Within r²SCAN, HfRhAu [#129] is found to have a states at the Fermi level of 0.51 per eV per atom.

SrCa$_2$Pt$_7$B$_2$ [#166] was studied in r²SCAN, where its quadrupole coupling size (Ca) equals 0.097 MHz, its highest NQR line (Ca) equals 0.021 MHz and its field gradient's asymmetry (B) equals 0.00.

Within r2SCAN+rVV10, Sr4GaBi4 [P42/nmc] is found to have a shear modulus of 14.1 GPa, a Young's modulus of 37.2 GPa, a Poisson ratio of 0.32, a density of 6.41 g/cm³, a hydrostatic bulk modulus of 34.1 GPa and a universal anisotropy index of 1.7.

Within r²SCAN, double perovskite LiSm$_2$OsO$_6$ is found to have a hole mass (at 4° from the normal to the ab plane) of 2.2 m_e, a hole mass (along b) of 3.3 m_e and a hole mass (at 4° from a) of 4.1 m_e.

CaLaY$_2$In$_4$ [#166] was studied in r²SCAN, where its states at the Fermi level equals 0.47 per eV per atom.

δ-aluminium oxide hydroxide [#31] was studied in r²SCAN, where its bulk modulus equals 172 GPa. Experiment gives it a bulk modulus of 152 GPa (powder, static compression).

Ag$_3$Ni$_3$Al [#160] was studied in SevenNet-l3i5 (machine-learned potential), where its shear modulus (Hill average) equals 26.55 GPa, its Young's modulus (Hill average) equals 73.35 GPa, its elastic constant C11 equals 143.4 GPa, its elastic constant C12 equals 80.98 GPa, its elastic constant C13 equals 74.88 GPa and its elastic constant C33 equals 180.2 GPa.

Within r²SCAN, HfPdCuAl [#187] is found to have a states at the Fermi level per eV per atom of its element (Hf 5d) of 1.08, a states at the Fermi level per eV per atom of its element (Pd 4d) of 0.18, a states at the Fermi level per eV per atom of its element (Cu 3d) of 0.17 and a states at the Fermi level per eV per atom of its element (Al 3p) of 0.43.

dilithium manganese silicate (Li$_2$MnSiO$_4$) [#7] was studied in r2SCAN+U, where its calculated least direct gap equals 3.88 eV.

Within r²SCAN, Al$_2$MoO$_6$ [#136] is found to have a rms displacement along one axis at 298 K (Al) of 0.063 Å, a rms displacement along one axis at 298 K (Mo) of 0.054 Å and a rms displacement along one axis at 298 K (O) of 0.065 Å.

Sc on Hf's site next to Ta on Hf's site in HfZrO4 [Pc] (an ordered alloy) was studied in HSE, where its binding energy (positive if they attract) (Fermi level at mid-gap) equals 0.21 eV and its binding energy (positive if they attract) (between neutral defects) equals 4.13 eV.

Sn3P4 [P-43m] was studied in r2SCAN+rVV10, where its net moment equals 0.00 μB per atom.

Within r2SCAN+U+rVV10, Co$_7$Si$_6$O$_{12}$Cl$_{14}$ [#143] is found to have a volume of 17.9 Å³ per atom.

C$_6$H$_{15}$ClN$_2$S [#2] was studied in r2SCAN+rVV10, where its electrons per atom (filled shells, C 2p) equals 2.9, its band centre from the valence band top (filled shells, C 2p) equals -5.52 eV, its electrons per atom (filled shells, H 1s) equals 0.6, its band centre from the valence band top (filled shells, H 1s) equals -5.58 eV, its electrons per atom (filled shells, N 2p) equals 3.2 and its band centre from the valence band top (filled shells, N 2p) equals -6.51 eV.

Pd$_2$Pt$_5$Ag [#55] was studied in r²SCAN, where its field gradient Vzz (Pd) equals 1.77 ×10²¹ V/m², its field gradient's asymmetry (Pd) equals 0.11, its quadrupole coupling size (Pd) equals 28.2 MHz, its highest NQR line (Pd) equals 8.44 MHz, its field gradient Vzz (Ag) equals 0.95 ×10²¹ V/m² and its field gradient's asymmetry (Ag) equals 0.76.

Within r2SCAN+rVV10, K$_2$CeYS$_4$ [#10] is found to have an energy of formation of -2.17 eV per atom.

CsCl-type YTl [#221] was studied in r²SCAN, where its resistivity rise at 300 K equals 0.34 % per K, its resistivity at 77 K equals 7.5 μΩ cm, its resistivity of 8nm wire along best of three axes at 300 K equals 53 μΩ cm, its current weighted mean free path at 300 K equals 6.7 nm, its Drude lifetime at 300 K equals 7.8 fs and its electronic thermal conductivity by Wiedemann Franz at 300 K equals 21 W/(m K).

Ti$_5$Ru$_6$Al [#71] was studied in r²SCAN, where its field gradient Vzz (Al) equals 0.04 ×10²¹ V/m².

γ′-Cu$_3$Al (calculated at 600 K) was studied in r²SCAN (remark: metallic, and in good metals electrons carry most of the heat; by r2SCAN, their part is 170 W/(m K) at 300 K; the lattice part leaves out scattering by electrons, so may be too high), where its lattice thermal conductivity equals 3.3 W/(m K), its isotopically pure lattice thermal conductivity equals 3.3 W/(m K), its lattice thermal conductivity in 100 nm grains equals 2.8 W/(m K), its lattice thermal diffusivity equals 0.98 mm²/s, its isochoric heat capacity equals 3.37 MJ/(m³ K) and its heat capacity weighted anharmonic linewidth percent of frequency equals 4.2.

Within MACE-MPA-0 (machine-learned potential), lithium zinc orthophosphate (LiZnPO$_4$) [#82] is found to have an elastic constant C44 of 41.88 GPa, a Poisson's ratio (Hill average) of 0.295, a longitudinal speed of sound in a polycrystal of 5.659 km/s, a transverse speed of sound in a polycrystal of 3.050 km/s and an elastic Debye temperature of 437.4 K.

pyrochlore Lu$_2$Zr$_2$O$_7$ [#227] was studied in GGA-PBEsol, where its energy of formation equals -3.47 eV per atom.

Mg2FeRh3 [P4/mmm] was studied in r²SCAN, where its resistivity times mean free path along worst axis equals 41.6 ×10⁻¹⁶ Ω m².

Within r2SCAN+U, manganous fluoride (MnF$_2$) [#205] is found to have an energy above hull of 8 meV/atom and a density of 4.28 g/cm³. In the lab, MnF2 (tetragonal, P42/mnm) shows a density of 3.93 g/cm³.

Within HSE06+D3, Sc6S2Se2Te5 [C2/m] is found to have a calculated smallest direct gap of 1.450 eV.